DFT results

Within DFT-HSE06, a defect pair of a nitrogen dopant on an oxygen site and a germanium dopant on an indium site in bixbyite diindium trioxide is found to have an association energy for Ge_In^{+} + N_O^{2+} -> (Ge_In–N_O)^{3+} (positive means attraction) of 0.42 eV and an association energy for Ge_In^{+} + N_O^{-} -> (Ge_In–N_O)^{0} (positive means attraction) of 0.60 eV.

SrIr3Cu2 (P6/mmm) was studied in DFT-r2SCAN, where its DOS(EF) equals 0.67 per eV per atom.

Within HISS, Co2PtNiAl2 (P-4m2) (remark: doubtful) is found to have a near-EF spin polarization of -13.04 % and a largest atomic spin magnetic moment of 1.834 Bohr magnetons.

Li2Mn5O10 (P-1) was studied in r2SCAN+U, where its average Bader volume of Li equals 3.2 Å³, its average Bader volume of Mn equals 7.3 Å³ and its average Bader volume of O equals 13.2 Å³.

Within r2SCAN+rVV10, As8Se3 (R-3m) is found to have a per-atom electron population of the occupied As(4s) states of 1.8, a normalized first moment of the occupied As 4s projected density of states about EF of -11.27 eV, a per-atom electron population of the occupied As(4p) states of 3.1, a normalized first moment of the occupied As 4p projected density of states about EF of -4.52 eV, a per-atom electron population of the occupied Se(4p) states of 4.3 and a normalized first moment of the occupied Se 4p projected density of states about EF of -3.92 eV.

Within r2SCAN+rVV10, a MgAu (100) [Pm-3m]/MgMoO4 (110) [C2/m] junction is found to have a shortest film–substrate distance of 1.98 Å and an interfacial dipole shift of 0.10 eV.

CaZn2GaGe (Imm2) was studied in DFT-r2SCAN, where its ρλ figure of merit along the worst transport axis equals 51.8 ×10⁻¹⁶ Ω m².

RbPrSe2 (R-3m) (at T = 300 K) was studied in r2SCAN+rVV10, where its lattice thermal conductivity equals 3.2 W/m-K, its κL (isotopically pure) equals 3.2 W/m-K, its lattice thermal conductivity at a crystallite size of 100 nm equals 2.5 W/m-K, its lattice component of thermal diffusivity equals 2.6 mm²/s, its volumetric specific heat at constant volume equals 1.23 MJ/(m³ K) and its anharmonic phonon line width in % of frequency (heat-capacity-weighted average) equals 1.3.

Within DFT-r2SCAN, SnP4O12 (Pbcn) is found to have a me* along a of 0.66 m_e, an electron effective mass along c of 0.76 m_e and a me*[010] of 1.2 m_e.

Fm-3m Co2FeGa(111) on Fm-3m Na2O(111) was studied in r2SCAN+rVV10 (remark: this method failed a lab check: work of separation), where its W_sep equals 1.96 J/m².

Within DFT (LDA), tetragonal SiS2 (I-42d) is found to have a theoretical maximum gap around the Fermi energy of 2.910 eV and a theoretical energy separation between the highest filled and lowest empty states of 2.910 eV.

Within r2SCAN+rVV10, La6NiSb2 (P-62m) is found to have a mean Bader charge on lanthanum atoms of 0.88 e, a mean Bader charge on nickel atoms of -1.73 e and a mean Bader charge on antimony atoms of -1.78 e.

Within SevenNet-l3i5+D3(BJ) (machine-learned potential), a neutral sulfur antisite on the selenium site (site 1 of 7) in Cd6Zn2SSe7 (P3m1) (supercell size: 48 atoms, reference: pure elements) is found to have a defect formation enthalpy ΔHf of -0.16 eV.

a SiO2 (001) [I-42d]/Mg2NF (001) [I4_1/amd] junction was studied in r2SCAN+rVV10, where its shortest film–substrate distance equals 1.68 Å.

Within DFT-r2SCAN, AgMg2F5 (Cmcm) is found to have a V/N of 12.4 A^3/atom.

SrGd2PtO5 (P4/mbm) was studied in DFT-r2SCAN, where its V/N equals 14.0 A^3/atom.

Within r2SCAN+U, Sr2MnSn2O8 (C2/m) is found to have a bulk modulus B of 116 GPa.

Within DFT-r2SCAN, the interface between amorphous GeMgO3 and GaN (remark: a learned potential made the glass) is found to have a ρ (insulator) of 3.752 g/cm³ and an electronic dielectric constant of the gate insulator of 2.856.

zinc telluride (P4_2/mnm) was studied in r2SCAN+rVV10, where its V/N equals 29.6 A^3/atom. In the lab, ZnTe (F-43m) shows a volume of 28.22 Å³/atom (diffraction).

Within WC, Bi2VSbO8 (I-4) (superlattice, 1/1 stacking) is found to have an electron effective mass m* of 1.87 m_e.

Within revTPSS, B1 potassium hydride is found to have a theoretical band gap of 3.98 eV.

Co21Ga2B6 (Fm-3m) was studied in DFT-r2SCAN (remark: metallic, and in good metals electrons carry most of the heat), where its B/G equals 2.70, its longitudinal sound velocity vL equals 6.46 km/s, its shear-wave speed cs equals 3.22 km/s, its mean sound speed equals 3.61 km/s, its ΘD equals 504 K and its theoretical minimum κL equals 1.6 W/m-K.

Within r2SCAN+rVV10, C26H46Si2 (P-1) is found to have an elastic constant C11 of 15.4 GPa, an elastic constant C12 of 8.5 GPa, an elastic constant C13 of 6.3 GPa, an elastic constant C22 of 24.4 GPa, an elastic constant C23 of 5.7 GPa and an elastic constant C33 of 22.5 GPa.

V2MoRu3 (P4/mmm) was studied in DFT-r2SCAN, where its shear modulus μ equals 96.8 GPa, its elastic modulus equals 259 GPa, its Poisson's coefficient ν equals 0.34, its density equals 10 g/cm³ and its bulk modulus of elasticity equals 268 GPa.